Q: What does r²SCAN+rVV10 give for P63/mmc Cr2AlC(0001) on Pnma SrTa2O6(101)?
A: The minimum distance across the interface d_min is 1.84 Å and the interface dipole (ID) is 2.32 eV.

Q: What does r²SCAN shifted to the HSE06 gap + SOC give for rhombohedral K7PbBi2B15O30 (space group R32)?
A: The n_o(589 nm) is 1.66 and the real part of the refractive index for E ∥ c at 589 nm is 1.68.

Q: What does r²SCAN give for MgMoO4 (space group P2/c)?
A: The average electron effective mass is 2.80 m_e.

Q: What does r²SCAN give for orthorhombic MnNiGe (space group Pnma)?
A: The average volume per atom is 13.2 A^3/atom.

Q: What does r²SCAN give for triclinic RbPuO3(SeO3) (space group P1)?
A: The VB effective density of states at 300 K is 2.8e+20 cm^-3, the VB1–VB2 splitting in the spin channel of the VBM is 0.41 eV and the depth of the opposite-spin valence-band top below the VBM is 0.10 eV.

Q: What does r²SCAN give for tetragonal Ag5Zn (space group P4/mmm)?
A: The interband contribution to ε_2 at 0.5 eV is 43, the interband contribution to ε_2 at 0.75 eV is 34, the interband contribution to ε_2 at 1 eV is 9.4, the interband contribution to ε_2 at 1.25 eV is 6.4, the interband contribution to ε_2 at 1.5 eV is 6.2 and the interband contribution to ε_2 at 2 eV is 1.9.

Task: estimate the r²SCAN result for tetragonal BaSr8Ca4 (space group I4/m).
Answer: enthalpy of formation 0.01 eV per atom

Task: estimate the r²SCAN result for monoclinic KGaTi2O6 (space group C2/c).
Answer: effective hole mass along a direction tilted 7° from the normal to the b–c plane 3.1 m_e, hole effective mass at 7 degrees from the crystallographic c direction 12 m_e and hole eff. mass (b direction) 16 m_e

Q: What does r²SCAN give for dilute-limit Te incorporation in orthorhombic TiNiSi (space group Pnma) (remark: it replaces Si; with a chemical potential of -1.8 eV for the replaced atom)?
A: The solution energy relative to the elemental solute is -0.05 eV.

Task: estimate the LDA result for fluorite cadmium difluoride (space group Fm-3m).
Answer: Poisson's ratio ν_H in the Hill approximation 0.370, polycrystalline longitudinal sound velocity 5.163 km s⁻¹, transverse wave speed c_T in a polycrystalline solid 2.345 km s⁻¹ and θ_D from the mean sound velocity 339.1 K
Measurements on CdF2 (Fm-3m) find a Poisson's ratio of 0.36 (fluorite, 295 K, Hill average of single-crystal constants, ultrasonic pulse), a longitudinal speed of sound of 4.829 km/s (fluorite, 295 K, Hill average of single-crystal constants, ultrasonic pulse), a transverse speed of sound of 2.274 km/s (fluorite, 295 K, Hill average of single-crystal constants, ultrasonic pulse) and a Debye temperature of 317 K (CaF2 type, 298 K, diffraction, X-ray Debye-Waller factors).

Q: What does PBEsol give for corundum-type V2O3 (space group R-3c) (-1% biaxial strain in the (11-20) plane)?
A: The DOS near E_F (about ±0.2 eV) is 0.323 states/eV per atom, the spin polarisation in the vicinity of the Fermi level is 30.72 % and the maximum spin magnetic moment on a single atom is 1.006 μB.
Measurements on unstrained V2O3 (R-3c) find an ordered moment of 1.2 μB (for V).

Task: estimate the r²SCAN result for trigonal Zr2In9 (space group P-3m1).
Answer: enthalpy of formation -0.24 eV per atom

Task: estimate the r²SCAN result for tetragonal Pd12ZnBi3 (space group P4/mmm).
Answer: resistivity–mean free path product along the worst axis 62.8 ×10⁻¹⁶ Ω m²

Q: What does HSE06 give for an yttrium atom occupying a hafnium site (Y_Hf) in Al2HfO5 glass (remark: this method missed its lab check; a learned potential made the glass)?
A: The standard deviation of the vertical 0 → -1 trap level above the valence band edge, taken over sites is 0.31 eV.

Q: What does Meep, on r²SCAN give for cubic tin monoarsenide (space group Pm-3m)?
A: The contrast of the reticle's dense line/space pattern is 92.4 % and the two-pitch best-focus delta of the mask is 16.5 nm.

Q: What does r²SCAN give for monoclinic SmAgUO5 (space group P21/c)?
A: The density is 7.95 g/cm3 and the E_compound − E_competing phases is 40 meV/atom.

Task: estimate the WC result for NaCl-type indium(II) telluride (sheared by +1.5% between the [001] and [110] axes).
Answer: DOS near E_F (about ±0.2 eV) 0.487 states/eV per atom and avg. Fermi velocity v_F 9.621 10⁵ m/s

Q: What does PET-OMat-S (machine-learned potential) give for Ba2Cu3AgO4 (space group C2/m)?
A: The softest optical mode frequency at q = 0 (negative if unstable) is 31.42 cm-1.

Q: What does r²SCAN give for trigonal BaSbTeO6 (space group P312)?
A: The average volume per atom is 16.4 A^3/atom.

Q: What does r²SCAN+rVV10 give for monoclinic NiP2Se7 (space group C2/m)?
A: The computed smallest direct band-gap energy E_g,dir is 0.89 eV.

Q: What does r²SCAN+rVV10 give for Cd2ZnBeS4 (space group I-4)?
A: The net spin moment is 0.00 μB/atom.

Q: What does r²SCAN+D3(BJ)-ATM give for tetragonal AgSnBi (space group I4mm)?
A: The computed energy gap is 0.00 eV.

Q: What does revM06 give for RaMoF6 (space group R-3m)?
A: The computed energy gap is 2.25 eV.

Q: What does r²SCAN give for rhombohedral lithium osmate (space group R-3c)?
A: The largest magnetic moment from the spin density integrated over an atomic sphere is 1.04 μB, the average spin splitting in the highest 1 eV of occupied states is 0.060 eV, the avg. spin splitting (CBM to CBM + 1 eV) is 0.067 eV and the energy of the lowest competing magnetic order relative to the lowest altermagnetic order is 116 meV per magnetic atom.

Task: estimate the r²SCAN result for C15 NbCr2 (space group Fd-3m).
Answer: shear modulus μ 63.5 GPa, Young's modulus (Y) 175 GPa, Poisson's coefficient ν 0.38, density 7.92 g/cm3, bulk modulus 243 GPa and elastic anisotropy (universal index) 0.18
In the lab, it shows a shear modulus of 79.6 GPa (experiment quoted from Chu et al. 1995), a Young's modulus of 220 GPa (Laves), a Poisson's ratio of 0.32 (experiment quoted from Thoma et al. 1997), a density of 7.76 g/cm³ and a bulk modulus of 229.4 GPa (experiment quoted from Chu et al. 1995).

Task: estimate the PBEsol+DMFT at 600 K with a fixed double counting, paramagnetic result for orthorhombic Fe2B3 (space group Cmcm) (double counting: fixed, bands: pbesol, kelvin: 600).
Answer: energy gap from paramagnetic DMFT 0.0 eV, DMFT mass enhancement 1/Z 1.98, γ per formula unit (DMFT) 28.3 mJ/(mol K²), largest dynamically screened local magnetic moment along a single axis in the paramagnetic phase (DMFT) 0.78 μB and largest equal-time local moment along one axis in DMFT 1.86 μB

Q: What does r²SCAN give for monoclinic Y2Ru2CP2 (space group C2/m)?
A: The elastic constant C46 is -11.3 GPa.

Task: estimate the r²SCAN+rVV10 result for triclinic C30H10Eu4O26 (space group P-1).
Answer: formation energy relative to the convex hull 142 meV/atom, crystal binding energy relative to isolated atoms 5.89 eV per atom and density 3.09 g/cm3

Q: What does r²SCAN give for hexagonal ZrPtGa (space group P-62c)?
A: The electronic density of states N(E_F) with SO coupling is 0.27 per eV per atom.

Task: estimate the r²SCAN result for NaBa3RuO6 (space group R-3c).
Answer: zz component of the O electric-field-gradient tensor in its principal axis system 6.29 ×10²¹ V/m², η of the EFG at O 0.10, size of the O NMR quadrupolar coupling C_Q 3.89 MHz and frequency of the uppermost O NQR line 1.17 MHz

Task: estimate the PET-OMat-S (machine-learned potential) result for tetragonal La5YAu4In2 (space group I4mm) (using the La5YAu4Ag2 cell parameters).
Answer: softest optical mode frequency at q = 0 (negative if unstable) 25.74 cm-1

Q: What does r²SCAN give for monoclinic chromium heminitride (space group P2/c)?
A: The largest magnetic moment from the spin density integrated over an atomic sphere is 2.23 μB.